Computed values

Crystal; Space group; System; Functional; Remark; Result; measured
rhombohedral Ba3CaPdO6(10-11) surface; R-3c; Ba termination above O, from the bulk band edges; r2SCAN meta-GGA; -; surface IP 4.1 eV; -
tetragonal ordered Mg0.5Zn0.5Se; P-4m2; -; r2SCAN+rVV10; without LO-TO splitting; maximum zone-center phonon frequency (no LO-TO splitting) 311 cm^-1; -
monoclinic ordered Sc2Se2.5S0.5; C2/m; -; r2SCAN meta-GGA; -; total magnetic moment per atom 0.0 Bohr magnetons per atom; -
triclinic C13H12O2S2; P-1; -; r2SCAN + SOC; -; "valence-band spin-splitting energy 0.00 meV; valence-band spin-splitting coefficient α 0.00 eV Å; conduction-electron spin splitting 0.00 meV; spin-splitting coefficient α_CB 0.00 eV Å"; -
monoclinic Na2FeAlO4; P2/m; -; r2SCAN+U; -; "electron DOS effective mass 6.8 m_0; effective conduction band density of states (300 K) 4.4e+20 cm^-3; ΔE to next CB (same spin) 0.58 eV; m_h 2.1 m_0; valence band DOS mass 6.9 m_0; valence band effective density of states N_v at room temperature 4.5e+20 cm^-3"; -
Ta2Al3; Fdd2; -; r2SCAN meta-GGA; -; N(E_F) 0.52 per eV per atom; -
tetragonal Ba2EuO4; I4/mmm; -; r2SCAN meta-GGA; -; formation enthalpy -2.7 eV atom⁻¹; -
rhombohedral Mg2Rh3Ge2; R3m; -; r2SCAN meta-GGA; -; "Rh 4d partial density of states at the Fermi level per eV per Rh atom 0.68; Ge 4s partial density of states at the Fermi level per eV per Ge atom 0.063; Ge 4p partial density of states at the Fermi level per eV per Ge atom 0.55"; -
MgInCrO4; P4122; at 300 K; r2SCAN+U; -; "κ_L 25 W/mK; lattice thermal conductivity without isotope scattering 25 W/mK; κ_lat (grain size 100 nm) 11 W/mK; lattice contribution to the thermal diffusivity 9.1 mm²/s; heat capacity at constant volume (C_v) 2.72 MJ/(m³ K); C_v-weighted anharmonic phonon linewidth as % of frequency 0.79"; -
trigonal ZnIn11N12(0001) surface; P31m; -; r2SCAN meta-GGA; -; specific surface energy 1.6 J m⁻²; -
chalcostibite copper antimony disulfide; -; ε_[100] = -1.5%, uniaxial; r2SCAN meta-GGA; -; "minimum optical phonon frequency ω_min at the Γ point (imaginary modes negative) 34.01 cm^-1; orientation-averaged phonon thermal conductivity at room temperature 3.197 W/mK; isotropic average of the lattice thermal conductivity tensor at room temperature in the absence of isotopic disorder 3.207 W/mK"; unstrained CuSbS2 (Pnma): thermal conductivity = 1.5 W/(m K) (300 K)
C13H14N2; P-1; -; HSE06 hybrid DFT; -; "computed smallest direct band-gap energy E_g,dir 3.88 eV; computed band-gap energy (incl. SOC) 3.88 eV"; -
orthorhombic WCo3; Pmmn; -; r2SCAN meta-GGA; -; "W 5d partial density of states at the Fermi level per eV per W atom 0.37; Co 3d partial density of states at the Fermi level per eV per Co atom 0.68"; -
orthorhombic CaRhPd; Imma; -; r2SCAN meta-GGA; -; "(ρλ)_max (worst transport axis) 17.4 ×10⁻¹⁶ Ω m²; transport spin polarisation -3 %"; -
tetragonal YMo2Si2C; P4/mmm; substitutional Ge impurity at the Si site, 1-in-16 replacement; r2SCAN meta-GGA; -; substitutional energy 0.3 eV; -
orthorhombic BaTeBr; Immm; -; MS1; -; computed bandgap energy 0.6 eV; -
PbSnO3/Sr0.5Pb0.5Sn0.25Ti0.75O3 heterostructure, coherently strained to (001)-oriented Sr0.5Pb0.5Sn0.25Ti0.75O3; -; -; a dielectric-dependent hybrid + SOC; -; "valence band offset of the first layer with respect to the second layer -0.264 eV; computed E_g(first layer) 3.228 eV; computed E_g(second layer) 2.756 eV"; -
tetragonal AgCuCdSiSe4; I-4; -; r2SCAN meta-GGA; -; "electron-phonon contribution to the band gap temperature coefficient at room temperature (fixed lattice) -0.06 meV/K; band gap ZPR at fixed lattice parameters -39 meV; constant-volume vibrational band-gap renormalisation at room temperature -43 meV"; -
monoclinic digallium triselenide; C2/m; -; r2SCAN+rVV10; -; shortest Ga–Se distance 2.34 Å; -
hexagonal Nb4AlC2S; P-6m2; -; r2SCAN meta-GGA; metallic, and in good metals electrons carry most of the heat; "bulk/shear modulus ratio 1.60; longitudinal speed of sound 7.22 km/s; transverse wave speed c_T 4.22 km/s; average speed of sound 4.68 km/s; Debye temperature (Θ_D) 575 K; κ_min 1.5 W/mK"; -
chalcopyrite copper aluminium diselenide; -; -; HSEsol; -; computed bandgap energy 2.3 eV; band gap = 2.67 eV (chalcopyrite, 298 K)
hexagonal BaPdO3; P6_3mc; -; r2SCAN + SOC; -; "intrinsic a-axis thermopower at 900 K -484 μV K⁻¹; intrinsic c-axis thermopower at 900 K 444 μV K⁻¹"; -
Al2STe2; Imm2; -; r2SCAN meta-GGA; -; formation enthalpy -0.8 eV atom⁻¹; -
EuMo(PO4)2; P-1; -; r2SCAN+U; -; "P 3p orbital occupancy per atom 1.0; normalized first moment of the occupied P 3p projected density of states about E_F -6.82 eV; O 2p orbital occupancy per atom 5.0; normalized first moment of the occupied O 2p projected density of states about E_F -4.59 eV"; -
trigonal FeTiRuO6; P-31c; -; r2SCAN+U; -; "mean Bader charge on iron atoms 2.00 e; mean Bader charge on titanium atoms 2.37 e; mean Bader charge on ruthenium atoms 2.11 e; mean Bader charge on oxygen atoms -1.08 e"; -
monoclinic Sr2IrTaO6; C2/m; holes; HSE06 + SOC; -; "Seebeck coefficient S at T = 900 K and doping concentration 1e+18 cm⁻³ 832 μV K⁻¹; Seebeck coefficient S at T = 900 K and doping concentration 1e+19 cm⁻³ 634 μV K⁻¹; Seebeck coefficient S at T = 900 K and doping concentration 1e+20 cm⁻³ 435 μV K⁻¹; Seebeck coefficient S at T = 900 K and doping concentration 1e+21 cm⁻³ 237 μV K⁻¹"; -
CsGdBeTe3; Cmcm; -; r2SCAN+rVV10; -; total magnetic moment per atom 0.0 Bohr magnetons per atom; -
MnFe4Al3; P4/mmm; -; r2SCAN meta-GGA; doubtful: it relaxed to a cell whose proportions differ from the given one's by over 8%; formation enthalpy -0.1 eV atom⁻¹; -
monoclinic gold(I) fluoride; P2_1/m; at T = 600 K; r2SCAN+rVV10; -; "lattice thermal conductivity along the a axis 0.98 W/mK; lattice thermal conductivity along the b axis 10 W/mK; lattice thermal conductivity κ_l in the c direction 1.7 W/mK"; -
orthorhombic InGa2N3; Cmc2_1; -; r2SCAN+rVV10; -; total magnetic moment per atom 0.0 Bohr magnetons per atom; -
Cs2Zn3O4; Ibam; -; r2SCAN meta-GGA; without LO-TO splitting; maximum zone-center phonon frequency (no LO-TO splitting) 535 cm^-1; -
orthorhombic Ga3AlAsBi3; Pmm2; -; MACE-MPA-0 (machine-learned potential); -; compression modulus 44 GPa; -